Formation energy, by material and method

VO (Fm-3m)
- measured: -440 kJ/mol, or -2.3 eV/atom (formation enthalpy, 298 K)
- measured: -431.8 kJ/mol, or -2.238 eV/atom (formation enthalpy, face-centred cubic, 298 K)
- calculated, r2SCAN: -2.202 eV/atom

δ-UO3
- measured: -290 kcal/mol, or -3.14 eV/atom (formation enthalpy, δ, 298 K, solution calorimetry)
- measured: -1214.2 kJ/mol, or -3.1461 eV/atom (formation enthalpy, δ, 298 K)
- measured: -1213.7 kJ/mol, or -3.1449 eV/atom (formation enthalpy, δ, powder, 298.15 K, solution calorimetry)
- measured: -1209 kJ/mol, or -3.133 eV/atom (formation enthalpy, δ, 298.15 K)
- calculated, r2SCAN: -3.221 eV/atom
- calculated, PBEsol: -3.034 eV/atom
- calculated, LDA: -3.243 eV/atom
- calculated, HSE06: -3.228 eV/atom
- calculated, r2SCAN+rVV10: -3.201 eV/atom

Hf5Ga3 (P63/mcm)
- measured: -363.2 kJ/mol, or -0.4705 eV/atom (formation enthalpy, 298 K, direct synthesis calorimetry)
- calculated, r2SCAN+rVV10: -0.526 eV/atom
- calculated, r2SCAN: -0.513 eV/atom
- calculated, PBE: -0.438 eV/atom
- calculated, PET-OMAD-S (machine-learned potential): -0.475 eV/atom
- calculated, PBEsol: -0.48 eV/atom

SrBr2·H2O (Pnma)
- measured: -246.2 kcal/mol for SrBr2(H2O)1, or -1.779 eV/atom (formation enthalpy, single crystal, 298 K)
- measured: -1031.4 kJ/mol for SrBr2(H2O)1, or -1.7816 eV/atom (formation enthalpy, 298 K)
- calculated, r2SCAN+rVV10: -1.792 eV/atom
- calculated, r2SCAN: -1.769 eV/atom

Be3N2 (P63/mmc)
- measured: -136.5 kcal/mol, or -1.184 eV/atom (formation enthalpy, β, hexagonal, 298 K)
- calculated, HSE06: -1.122 eV/atom
- calculated, PBEsol: -1.125 eV/atom
- calculated, PBE: -1.024 eV/atom
- calculated, r2SCAN: -1.188 eV/atom
- calculated, the RPA on formation and cohesion (on r2SCAN's orbitals): -1.19 eV/atom

CdI2-type TiBr2
- measured: -402 kJ/mol, or -1.39 eV/atom (formation enthalpy, 298 K)
- measured: -402 kJ/mol, or -1.389 eV/atom (formation enthalpy, 298.15 K)
- calculated, rev-vdW-DF2: -1.107 eV/atom
- calculated, HSE06+D3: -1.418 eV/atom

YAg (Pm-3m)
- measured: -53.6 kJ/mol, or -0.278 eV/atom (formation enthalpy)
- calculated, PBEsol: -0.351 eV/atom
- calculated, PBE: -0.35 eV/atom
- calculated, HSE06: -0.324 eV/atom
- calculated, LDA: -0.367 eV/atom
- calculated, PBE0: -0.314 eV/atom

NaMgH3 (Pnma)
- measured: -145 kJ/mol, or -0.301 eV per atom (formation enthalpy, from hydrogen's equilibrium pressures)
- calculated, HSE06: -0.248 eV/atom
- calculated, PBE: -0.209 eV/atom
- calculated, r2SCAN: -0.299 eV/atom
- calculated, r2SCAN+rVV10: -0.312 eV/atom
- calculated, HSE06+D3: -0.273 eV/atom